Calculated properties

With HISS, we obtain for Y2Be3Si6O18 (P6/mcc) a HISS-predicted energy gap of 6.85 eV and a theoretical HISS minimum direct gap minus fundamental gap of 0.00 eV. With HISS, we obtain for magnesium metagermanate (MgGeO3) (R3c) a HISS-predicted energy gap of 5.77 eV and a theoretical HISS minimum direct gap minus fundamental gap of 0.06 eV. Experiment gives MgGeO3 (Pbca) an optical gap of 5.68 eV (polycrystal, 295 K, diffuse reflectance). With HISS, we obtain for lead selenate (PbSeO4) (I41/a) a HISS-predicted energy gap of 5.18 eV and a theoretical HISS minimum direct gap minus fundamental gap of 0.22 eV. Experiment gives PbSeO4 (P21/c) a band gap of 4.3 eV (powder, diffuse reflectance).